First-principles data

- Cr₄AlTe₈ (F4̄3m), neutral Te vacancy (3-fold site), 26-atom cell: PBEsol density of states within about 0.4 eV of the Fermi level 0.291 states/eV per atom, spin polarisation near the Fermi level 74.06 %, net spin moment of the cell 23.93 μB, largest spin moment on one atom 3.232 μB
- HfTi₂NiRh₂Al₃ (Amm2): r2SCAN interband ε2 (3 eV) 17, interband ε2 (5 eV) 10
- Rh₅Si₂B (Pbam): r2SCAN field gradient Vzz (Si) 2.69 ×10²¹ V/m², field gradient's asymmetry (Si) 0.17, field gradient Vzz (B) 1.02 ×10²¹ V/m², field gradient's asymmetry (B) 0.87, quadrupole coupling size (B) 0.997 MHz, highest NQR line (B) 0.558 MHz
- Sr₈BaLaZn₂ (I4/mmm): WC density of states within about 0.4 eV of the Fermi level 1.103 states/eV per atom, energy of mixing from Sr4LaZn and Sr4BaZn in the P4/mmm structure 11.00 meV/atom
- monoclinic ZrO2 (P21/c), Ga on Zr's site next to La on Zr's site: PBE0 (remark: the host may rearrange around Ga_Zr–La_Zr(0)) transition level above valence band (0/-2) 1.99 eV
- Au(110) (Fm3̄m)/InGaP₂(100) (P4̄m2) [zincblende (110)] junction: r²SCAN+rVV10 (remark: this method failed a lab check: work of separation) work of separation 1.63 J/m²
- Al₂(SeO₃)₃ (aluminum selenite) (P6₃/m): r2SCAN electron density of states mass 4.2 m_e, effective density of conduction states at 300 K 2.1e+20 per cm³, distance to the next conduction band 0.00 eV, hole mass 10 m_e, hole density of states mass 21 m_e, effective density of valence states at 300 K 2.4e+21 per cm³
- Cd₂SnS₃ (C2/c): PBEsol shear modulus (Hill average) 31.77 GPa, Young's modulus (Hill average) 83.33 GPa, highest zone-centre vibration of the computed cell 248.3 cm⁻¹, energy relative to the Immm order -9.807 meV/atom, Poisson's ratio (Hill average) 0.311, longitudinal speed of sound in a polycrystal 4.471 km/s
- Ti₂Pt₂Co₃Cu (Pm): PBEsol density of states within about 0.4 eV of the Fermi level 0.920 states/eV per atom, spin polarisation near the Fermi level -32.90 %, largest spin moment on one atom 0.998 μB, energy of mixing from TiPtCu2 and TiPtCo2 in the P21/m structure 12.24 meV/atom
- MgLiVO₄ (Cmcm): LDA calculated band gap 3.53 eV; vs lab value: band gap 3.43 eV (powder, UV-Vis diffuse reflectance)
- TiW₂Ga (P4/mmm): PET-OMat-S (machine-learned potential) lowest optical phonon at the zone centre (negative if imaginary) 142.6 cm⁻¹
- PtP2S6 (C2), at 300 K: r²SCAN+rVV10 median speed (heat carriers along the worst direction) 1.6 km/s, median lifetime (heat carriers along the worst direction) 56 ps
- BaCuGe₂ (R3̄m): r2SCAN mean interband ε2 from 800 to 2500 nm 21
- SrAg₃Rh₄O₁₂ (Im3̄): r2SCAN volume 11.0 Å³/atom
- rhombohedral C60 polymer (carbon), Al at a substitutional site: r²SCAN+rVV10, against HSE06's band edges defect's acceptor level, above the valence-band top 0.99 eV, defect's deepest level, from the nearer band edge 0.33 eV
- NaPt₂Se₃ (P6₃mc): r²SCAN's bands fitted to HSE06's (with spin-orbit coupling) band gap of the bands used, in HSE06 with spin-orbit coupling 1.51 eV